DFT results

DFT-HSE06 predicts that C8H3BrS3 (P21/c, monoclinic) has a calculated least direct gap of 3.68 eV and a calculated band gap with spin-orbit coupling of 3.68 eV.

As measured, P4O6 (P21/m) has a density of 2.135 g/cm³ (294 K, dilatometry). HSE06+D3 predicts that P4O6 (P21/m) has a calculated least direct gap of 4.91 eV, a density of 2.44 g/cm³ and an energy above competing phases of 176 meV/atom.

DFT-HSE06 gives AmMoN3 (C2/c, monoclinic) a calculated least direct gap of 1.60 eV.

DFT-HSE06 predicts that Ca2GeTe3 (Immm, orthorhombic) has a calculated least direct gap of 1.59 eV, a calculated band gap with spin-orbit coupling of 1.55 eV and a calculated least direct gap with spin-orbit coupling of 1.55 eV.

r2SCAN+rVV10 gives Rb3K2AuSb2 (R-3m) a calculated least direct gap of 1.67 eV and a calculated band gap with spin-orbit coupling of 1.24 eV.

r2SCAN+rVV10 predicts that FrYbI3 (Cmcm) has a calculated least direct gap of 0.83 eV, a calculated band gap with spin-orbit coupling of 0.29 eV and a calculated least direct gap with spin-orbit coupling of 0.29 eV.

r2SCAN+rVV10 predicts that TlCrP2Se7 (C2) has a calculated least direct gap of 1.64 eV and a calculated band gap with spin-orbit coupling of 1.49 eV.

GW (G₀W₀@r2SCAN) gives Zn2SeS (P-4m2) a calculated least direct gap of 3.09 eV, a quasiparticle weight at valence top of 0.79, a quasiparticle weight at conduction bottom of 0.81, a calculated band gap with spin-orbit coupling of 3.01 eV and a calculated least direct gap with spin-orbit coupling of 3.01 eV.

DFT-HSE06 gives SrAl2C2 (P-3m1, trigonal) a calculated least direct gap of 2.14 eV.

In the lab, SnSe2 (CdI2 type (C6), P-3m1) shows a smallest direct gap of 1.62 eV (direct transition, optical absorption). In the lab, SnSe2 (P-3m1) shows a band gap of 1.03 eV (n-type). In the lab, SnSe2 (trigonal, P-3m1) shows a density of 6.01 g/cm³. HSE06+D3 predicts that SnSe2 (I-42d, tetragonal) has a calculated least direct gap of 1.96 eV, a calculated band gap with spin-orbit coupling of 1.85 eV, a density of 5.31 g/cm³ and an energy above competing phases of 81 meV/atom.

DFT-HSE06 gives dolomite-type MgSn(BO3)2 a calculated least direct gap of 5.93 eV and a calculated band gap with spin-orbit coupling of 5.84 eV.

DFT-HSE06 predicts that C10H13ClO2 (P21, monoclinic) has a calculated least direct gap of 4.70 eV and a calculated band gap with spin-orbit coupling of 4.69 eV.

DFT-HSE06 gives RbCu2TaTe4 (Ama2, orthorhombic) a calculated least direct gap of 1.79 eV.

DFT-HSE06 gives KMoS2 (P2/m, monoclinic) a calculated least direct gap of 1.58 eV and a calculated band gap with spin-orbit coupling of 1.37 eV.

Measurements on CuSCN (rhombohedral beta-CuSCN, R3m) find a smallest direct gap of 3.84 eV (film, UV-vis absorption). optB86b-vdW gives orthorhombic α-CuSCN a calculated least direct gap of 2.37 eV.

DFT-HSE06 predicts that Ba2SmInTe5 (Cmc21, orthorhombic) (remark: 4f levels left out) has a calculated least direct gap of 1.35 eV, a calculated band gap with spin-orbit coupling of 1.13 eV and a calculated least direct gap with spin-orbit coupling of 1.13 eV.

DFT-HSE06 gives TlBCl4 (P-421c, tetragonal) a calculated least direct gap of 5.77 eV, a calculated band gap with spin-orbit coupling of 5.29 eV and a calculated least direct gap with spin-orbit coupling of 5.31 eV.

DFT-r2SCAN predicts that Mg2TeSe (P4/mmm, tetragonal) has a calculated least direct gap of 1.55 eV and a calculated band gap with spin-orbit coupling of 1.09 eV.

DFT-HSE06 predicts that CuAuIn2Te4 (I-42m) has a calculated least direct gap of 0.45 eV, a calculated band gap with spin-orbit coupling of 0.22 eV and a calculated least direct gap with spin-orbit coupling of 0.22 eV.

DFT-HSE06 gives Cs3TiOF5 (I4mm, tetragonal) a calculated least direct gap of 6.16 eV and a calculated band gap with spin-orbit coupling of 6.15 eV.

DFT-HSE06 predicts that In2Cr3O8 (C2/m, monoclinic) has a calculated least direct gap of 0.97 eV, a density of 5.92 g/cm³ and an energy above competing phases of 41 meV/atom.

r2SCANh gives In3VO6 (R-3, rhombohedral) a calculated least direct gap of 1.33 eV and a density of 6.65 g/cm³.

DFT-HSE06 gives Na2HfTe3 (C2/m, monoclinic) a calculated least direct gap of 1.81 eV.

DFT-HSE06 gives In10SnS14 (Pm, monoclinic) a calculated least direct gap of 1.85 eV, a calculated band gap with spin-orbit coupling of 1.66 eV and a calculated least direct gap with spin-orbit coupling of 1.84 eV.

DFT-HSE06 gives ZnSbF7 (Imma) a calculated least direct gap of 5.72 eV, a calculated band gap with spin-orbit coupling of 5.72 eV and a calculated least direct gap with spin-orbit coupling of 5.72 eV.

DFT-HSE06 predicts that C8H24N4O20P4 (P-1, triclinic) has a calculated least direct gap of 7.03 eV and a calculated band gap with spin-orbit coupling of 7.01 eV.

r2SCAN+rVV10 predicts that CsInSnBr4 (I4mm, tetragonal) has a calculated least direct gap of 1.36 eV and a calculated band gap with spin-orbit coupling of 1.17 eV.

DFT-HSE06 gives PtSO4 (Ibam, orthorhombic) a calculated least direct gap of 3.17 eV, a calculated band gap with spin-orbit coupling of 3.09 eV and a calculated least direct gap with spin-orbit coupling of 3.15 eV.

DFT-HSE06 predicts that BaMg5Si3 (Cmcm, orthorhombic) has a calculated least direct gap of 0.22 eV, a calculated band gap with spin-orbit coupling of 0.06 eV and a calculated least direct gap with spin-orbit coupling of 0.22 eV.

DFT-r2SCAN gives FrCu3TiS4 (P21/m, monoclinic) a calculated least direct gap of 1.91 eV, a calculated band gap with spin-orbit coupling of 1.71 eV and a calculated least direct gap with spin-orbit coupling of 1.90 eV.

DFT-HSE06 predicts that Sr14Sn3P12 (R3, rhombohedral) has a calculated least direct gap of 1.69 eV, a calculated band gap with spin-orbit coupling of 1.69 eV and a calculated least direct gap with spin-orbit coupling of 1.69 eV.

DFT-HSE06 gives C6H20CuMnO16 (P-1, triclinic) a calculated least direct gap of 3.73 eV.